{"formula": "TiRuNiAl", "sg": "P4mm", "xc": "PBEsol", "frequency of the lowest Γ-point optical mode (negative values denote imaginary frequencies) [cm⁻¹]": 171.7, "average linear CTE at 300 K [ppm/K]": 8.522, "basal-plane linear expansion coefficient α_⊥ at 300 K [ppm/K]": 6.563, "linear thermal expansion coefficient parallel to the c axis at 300 K [ppm/K]": 12.44, "overall Grueneisen parameter (T = 300 K)": 1.765, "isobaric heat capacity at 300 K [J/(mol K)]": 92.48}
{"formula": "W41Si17N42 glass (at.%)", "xc": "r2SCAN", "remark": "a learned potential made the glass", "DOS at the Fermi level [per eV per atom]": 0.28, "unrenormalized Sommerfeld coefficient γ [×10⁻⁴ k_B/K per atom]": 0.79}
{"formula": "RhIr2Zn3Ga3", "sg": "P-62m", "xc": "r2SCAN", "energy above hull (E_hull) [meV/atom]": 109, "energy of cohesion [eV/atom]": 3.98, "DOS at the Fermi level [per eV per atom]": 0.38, "Sommerfeld constant without mass enhancement [mJ/(mol K²)]": 8.10, "crystal density [g/cc]": 11.39, "formation energy E_f calculated with spin–orbit coupling (SOC) [eV/atom]": -0.347}
{"formula": "Mg4Ta2Ni3Pd3", "sg": "P4/mmm", "case": "on the lattice of Mg4Ta2Pd3Pt3", "xc": "PBEsol+DMFT", "linear specific heat coefficient γ [mJ/(mol K²)]": 18.07}
{"formula": "Pd3CuSb8", "sg": "R-3", "xc": "r2SCAN", "energy above hull (E_hull) [meV/atom]": 32, "energy of cohesion [eV/atom]": 3.27, "DOS at the Fermi level [per eV per atom]": 0.34, "Sommerfeld constant without mass enhancement [mJ/(mol K²)]": 9.7, "crystal density [g/cc]": 8.17, "formation energy E_f calculated with spin–orbit coupling (SOC) [eV/atom]": -0.223}
{"formula": "BaPdPtGa", "sg": "R3m", "xc": "r2SCAN", "energy above hull (E_hull) [meV/atom]": 42, "energy of cohesion [eV/atom]": 4.47, "DOS at the Fermi level [per eV per atom]": 0.44, "Sommerfeld constant without mass enhancement [mJ/(mol K²)]": 4.12, "crystal density [g/cc]": 8.95, "formation energy E_f calculated with spin–orbit coupling (SOC) [eV/atom]": -0.781}
{"formula": "sodium magnesium fluoride (NaMgF3)", "sg": "Pnma", "xc": "r2SCAN", "phonon contribution to the entropy (T = 50 K) [J/(mol K)]": 5.5, "phonon contribution to the entropy (T = 100 K) [J/(mol K)]": 26.0, "phonon contribution to the entropy (T = 200 K) [J/(mol K)]": 73.5, "phonon contribution to the entropy (T = 298 K) [J/(mol K)]": 112.0, "phonon contribution to the entropy (T = 600 K) [J/(mol K)]": 191.5, "phonon contribution to the entropy (T = 1000 K) [J/(mol K)]": 253.5}
{"formula": "Dy4Ir7Ge6", "sg": "Im-3m", "xc": "r2SCAN", "remark": "4f levels left out", "energy above hull (E_hull) [meV/atom]": 0.0, "DOS at the Fermi level [per eV per atom]": 0.30, "Sommerfeld constant without mass enhancement [mJ/(mol K²)]": 11.9, "crystal density [g/cc]": 13.89, "formation energy E_f calculated with spin–orbit coupling (SOC) [eV/atom]": -0.955}
{"formula": "hexagonal niobium diboride (NbB2)", "xc": "r2SCAN", "C_p(300 K) [J/(mol K)]": 50.4, "specific heat capacity at 300 K [J g⁻¹ K⁻¹]": 0.441, "electronic part of the specific heat [J/(mol K)]": 0.6, "experiment": "heat capacity 49.41 J/(mol K) (298.16 K, drop calorimetry)"}
{"formula": "NiPt2Ag", "sg": "R-3m", "xc": "r2SCAN", "energy above hull (E_hull) [meV/atom]": 20, "energy of cohesion [eV/atom]": 4.81, "DOS at the Fermi level [per eV per atom]": 0.66, "Sommerfeld constant without mass enhancement [mJ/(mol K²)]": 6.28, "crystal density [g/cc]": 15.64, "formation energy E_f calculated with spin–orbit coupling (SOC) [eV/atom]": -0.073}
{"formula": "MgRh2Ge2", "sg": "P2_1/m", "xc": "r2SCAN", "energy above hull (E_hull) [meV/atom]": 73, "energy of cohesion [eV/atom]": 4.58, "DOS at the Fermi level [per eV per atom]": 0.45, "Sommerfeld constant without mass enhancement [mJ/(mol K²)]": 5.30, "crystal density [g/cc]": 7.73}
{"formula": "(Al2O3)0.419(La2O3)0.291(BaO)0.291 glass", "xc": "r²SCAN+rVV10", "remark": "a learned potential made the glass", "S_vib(300 K) [k_B per atom]": 2.57, "ZPE [meV/atom]": 68.7}
{"formula": "LaRh2Zn5", "sg": "Immm", "case": "(010) slab, 3.7 Å thick film", "xc": "PBEsol+DMFT", "linear specific heat coefficient γ [mJ/(mol K²)]": 8.752}
{"formula": "Pd3Te2", "sg": "Cmcm", "case": "(100) surface, 3.9 Å film", "xc": "PBEsol+DMFT", "linear specific heat coefficient γ [mJ/(mol K²)]": 7.585}
{"formula": "BaRh6Sb4", "sg": "P-6m2", "xc": "r2SCAN", "energy above hull (E_hull) [meV/atom]": 25, "energy of cohesion [eV/atom]": 4.64, "DOS at the Fermi level [per eV per atom]": 0.55, "Sommerfeld constant without mass enhancement [mJ/(mol K²)]": 14.4, "crystal density [g/cc]": 9.95, "formation energy E_f calculated with spin–orbit coupling (SOC) [eV/atom]": -0.555}
{"formula": "Mg4B6O12S", "sg": "I-43m", "xc": "first-order quasi-harmonic phonons in HSE06 (with r²SCAN's k-mesh correction)", "HSE06 direction-averaged linear CTE at 300 K [ppm/K]": 2.7, "average linear CTE (300–1000 K, HSE06) [ppm/K]": 4.8, "average Grüneisen parameter at 300 K (HSE06)": 0.60, "(∂P/∂T)_V at 300 K (HSE06) [MPa/K]": 1.38, "HSE06-calculated bulk modulus in the Reuss approximation at T = 300 K [GPa]": 172.0, "heat capacity at constant pressure at 300 K by HSE06 [J/(mol K)]": 317}
{"formula": "AgCu2F4", "sg": "P-42m", "case": "under 1 GPa", "xc": "PBEsol+DMFT", "linear specific heat coefficient γ [mJ/(mol K²)]": 63.049}
{"formula": "Ti4PtLi", "sg": "P4/mmm", "xc": "PBEsol+DMFT", "linear specific heat coefficient γ [mJ/(mol K²)]": 9.414}
{"formula": "Ti10GaSb5", "sg": "I422", "xc": "r2SCAN", "energy above hull (E_hull) [meV/atom]": 0.0, "energy of cohesion [eV/atom]": 4.49, "DOS at the Fermi level [per eV per atom]": 0.88, "Sommerfeld constant without mass enhancement [mJ/(mol K²)]": 33.1, "crystal density [g/cc]": 6.64, "formation energy E_f calculated with spin–orbit coupling (SOC) [eV/atom]": -0.589}
{"formula": "Ni5Pt2Ga2", "sg": "C2/m", "xc": "r2SCAN", "energy above hull (E_hull) [meV/atom]": 81, "energy of cohesion [eV/atom]": 4.74, "DOS at the Fermi level [per eV per atom]": 0.85, "Sommerfeld constant without mass enhancement [mJ/(mol K²)]": 18.00, "crystal density [g/cc]": 12.35, "formation energy E_f calculated with spin–orbit coupling (SOC) [eV/atom]": -0.260}
{"formula": "ThRu2Si2", "sg": "I4/mmm", "xc": "r2SCAN", "phonon contribution to the entropy (T = 50 K) [J/(mol K)]": 13.0, "phonon contribution to the entropy (T = 100 K) [J/(mol K)]": 43.5, "phonon contribution to the entropy (T = 200 K) [J/(mol K)]": 99.0, "phonon contribution to the entropy (T = 298 K) [J/(mol K)]": 141.0, "phonon contribution to the entropy (T = 600 K) [J/(mol K)]": 222.5, "phonon contribution to the entropy (T = 1000 K) [J/(mol K)]": 285.0}
{"formula": "niobium disulfide (NbS2)", "sg": "R-3m", "xc": "r²SCAN+rVV10", "energy above hull (E_hull) [meV/atom]": 46, "energy of cohesion [eV/atom]": 5.49, "DOS at the Fermi level [per eV per atom]": 0.64, "Sommerfeld constant without mass enhancement [mJ/(mol K²)]": 4.56, "crystal density [g/cc]": 4.41, "experiment": "NbS2 (R3m): density 4.54 g/cm³; NbS2 (phase not stated): cohesive energy 5.68 eV per atom, Sommerfeld coefficient 10.71 mJ/(mol K²)"}
{"formula": "TiNi3Ge2", "sg": "P6_3/mmc", "xc": "r2SCAN", "energy above hull (E_hull) [meV/atom]": 81, "energy of cohesion [eV/atom]": 4.82, "DOS at the Fermi level [per eV per atom]": 0.68, "Sommerfeld constant without mass enhancement [mJ/(mol K²)]": 9.60, "crystal density [g/cc]": 8.14}
{"formula": "ordered NiIn0.5Ga0.5", "sg": "P6_3/mmc", "xc": "r2SCAN", "energy above hull (E_hull) [meV/atom]": 21, "energy of cohesion [eV/atom]": 3.93, "DOS at the Fermi level [per eV per atom]": 0.43, "Sommerfeld constant without mass enhancement [mJ/(mol K²)]": 2.02, "crystal density [g/cc]": 8.81}